DD-r2SCANH predicts that BeSiP2 (I-42d) has a computed band-gap energy of 2.0 eV. HSE06 with spin-orbit coupling predicts that CaCuN (P42/mmc) has a HSE06+SOC band gap of 1.39 eV, a signed inversion gap at the HSE06 level (positive if normal, negative if inverted) of 1.42 eV and a HSE06 topological band gap of 0.00 eV. r2SCAN+rVV10 gives RbGeBr3 (rubidium germanium tribromide) (Ama2) a density ρ of 3.81 g/cm³ and a cohesive energy of 3.04 eV atom⁻¹. r²SCAN gives RbAuO2 (Cmcm) a density ρ of 6.03 g/cm³, an energy relative to the most stable decomposition products of -116 meV per atom and a cohesive energy of 3.35 eV atom⁻¹. As measured, it has a density of 6.2 g/cm³ (KCuO2 type, X-ray diffraction). rev-vdW-DF2 predicts that B1 calcium monotelluride (at 1.5 gigapascals) has an atomic volume of 31 Å^3/atom. As measured, CaTe (Fm-3m) at ambient pressure has a volume of 31.93 Å³/atom (diffraction). r2SCAN+rVV10, from the Fermi surface predicts that Nb2BS MAX phase has a directionally averaged Drude plasma energy of 5.07 eV. an optimally tuned hybrid (PBE-based, with a spin-orbit correction) gives LuBr3 (lutetium tribromide) (R-3) a computed energy difference ΔEg between the smallest direct and fundamental band gaps using the optimally tuned (OT) hybrid of 0.40 eV. PBEsol predicts that Rb2PtSe2 (Immm) has a computed smallest direct gap of 1.548 eV. HSE06@PBE predicts that HgZn2Te3 (I-4m2) has a computed band-gap energy of 1.3 eV. LDA predicts that SnPbO3 (Amm2) ((001) biaxial strain, ε = -1.2%) has a computed band-gap energy of 1.5 eV. When unstrained SnPbO3 (Fd-3m) is measured, the band gap is 2.8 eV (powder, UV-vis diffuse reflectance). Boltzmann equation in PET-MAD (on a structure that the potential relaxed and DFT didn't) predicts that alpha-As2Te3 (C2/m) (temperature: 300) has a direction-averaged lattice thermal conductivity at 300 K from the phonon BTE with a machine-learning interatomic potential of 1.30 W/(m K), a BTE-calculated κ_latt in the direction of easiest heat flow at 300 K (ML interatomic potential) of 3.00 W/(m K), a LTC in the most thermally resistive direction at 300 K from the phonon Boltzmann equation with MLIP force constants of 0.40 W/(m K), a ratio of maximum to minimum directional lattice thermal conductivity at 300 K from the Boltzmann transport equation with a machine learning interatomic potential of 7.83, a direction-averaged LTC in the isotopically pure limit at 300 K (MLP-based phonon BTE) of 1.30 W/(m K) and a phonon ⟨Γ/ω⟩ at 300 K (MLIP, BTE) of 2.2 %. As measured, As2Te3 (C2/m) has a thermal conductivity of 2.5 W/(m K) (298 K). r2SCAN, of the electrons alone, at long wavelengths predicts that alpha-zinc metaphosphate (C2/c) has a refractive index n of 1.663 and a n_max − n_min of 0.018. When ZnP2O6 (amorphous) is measured, the refractive index is 1.526 (at 546.06 nm, melt-quenched glass). PET-OMat-S+D3(BJ) (machine-learned potential) gives GaAl2P2As (I-4m2) a lowest q = 0 optical phonon frequency ν_opt (minus sign if imaginary) of 90.65 1/cm, a Tr(κL)/3 at 300 K of 41.87 W/(m K), a lattice thermal conductivity κ⊥ (normal to c) at 300 K of 46.73 W/(m K) and a lattice thermal conductivity (κxx + κyy + κzz)/3 at 300 K with one isotope per element of 42.74 W/(m K). r2SCAN+rVV10 predicts that Rb2AgPS4 (Fddd) has a density ρ of 3.23 g/cm³ and a cohesive energy of 3.46 eV atom⁻¹. r2SCAN+U gives NiCrF6 (R-3) an atomic volume of 12 Å^3/atom. HSE06 gives Tl2SrO4 (Fd-3m) a bulk modulus calculated with the HSE06 hybrid functional of 113 GPa, a modulus of rigidity from HSE06 of 24 GPa and a Young's modulus calculated with HSE06 of 66 GPa.